Simulation summary

MACE-MPA-0 (machine-learned potential) predicts that Ca2Sb2Zn (C2/m) ((010) in-plane biaxial strain of +1%) has an energy relative to the unstrained cell of 1.216 meV/atom and a mean in-plane stress, positive in tension of 0.692 GPa.
r2SCAN+rVV10 with HSE06 band edges predicts that the Bi2TeO6 (010)/CaMnO3 (010) interface has a valence offset (film less substrate) of 0.54 eV and a conduction offset (film less substrate) of 1.60 eV.
r2SCAN predicts that O13Pb7Te (R3m) has a formation energy of -1.17 eV/atom.
r2SCAN gives VMoC2 (R3m) (on the lattice of TiMoC2) a density of states within about 0.2 eV of the Fermi level of 0.531 states/eV per atom, a mean Fermi velocity of 3.484 10⁵ m/s, a Drude plasma energy (mean over directions) of 4.174 eV, a Drude plasma energy (in the basal plane) of 3.811 eV, a Drude plasma energy (along c) of 4.820 eV and a resistivity times mean free path, ρλ (mean over directions) of 10.61 10⁻¹⁶ Ω m².
HSE06 predicts that substitutional germanium neighboring substitutional magnesium in diamond (C) has a binding energy (positive if they attract) (Ge_C(0) + Mg_C(+1) → Ge_C–Mg_C(+1)) of 1.92 eV, a binding energy (positive if they attract) (Ge_C(0) + Mg_C(0) → Ge_C–Mg_C(0)) of 2.76 eV, a binding energy (positive if they attract) (Ge_C(0) + Mg_C(-1) → Ge_C–Mg_C(-1)) of 0.33 eV and a binding energy (positive if they attract) (Ge_C(0) + Mg_C(-2) → Ge_C–Mg_C(-2)) of -1.63 eV.
r2SCAN+U predicts that RhVO4 (P43) has an electronic permittivity of 13.36, a lowest optical vibration at Γ of 107 cm⁻¹ and a highest vibration at Γ, with the longitudinal shift of 809 cm⁻¹.
HSE06 + spin-orbit coupling gives AsLaPd (P63/mmc) a undoped Seebeck coefficient (a, 300 K) of -10 μV/K, a undoped Seebeck coefficient (a, 600 K) of 1 μV/K, a undoped Seebeck coefficient (a, 900 K) of 13 μV/K, a undoped Seebeck coefficient (c, 300 K) of -2 μV/K and a undoped Seebeck coefficient (c, 900 K) of -59 μV/K.
r2SCAN predicts that AuO8P2Pa (C2/m) has a field gradient Vzz (Pa) of 25.0 ×10²¹ V/m², a field gradient's asymmetry (Pa) of 0.35, a field gradient Vzz (P) of -3.50 ×10²¹ V/m² and a field gradient's asymmetry (P) of 0.36.
r2SCAN+rVV10 predicts that CsSmCdSe3 (Cmcm) has a bulk modulus of 26 GPa.
r2SCAN gives LaTaO4 (Cmc21) (remark: without LO-TO splitting) a highest zone-center phonon of 828 cm-1. In the lab, LaTaO4 (P21/c) shows a highest zone-centre phonon of 832 cm⁻¹ (polycrystal, 97.5% dense, infrared reflectivity fit).
r2SCAN gives Pd8CuAl2 (C2/m) a states at the Fermi level per eV per atom of its element (Pd 4d) of 0.33, a states at the Fermi level per eV per atom of its element (Cu 3d) of 0.15 and a states at the Fermi level per eV per atom of its element (Al 3p) of 0.29.
r2SCAN predicts that CaNa2PaS4 (P2/m) has a nearest neighbours (Pa–S) of 2.71 Å, a nearest neighbours (Ca–S) of 2.83 Å and a nearest neighbours (Na–S) of 2.87 Å.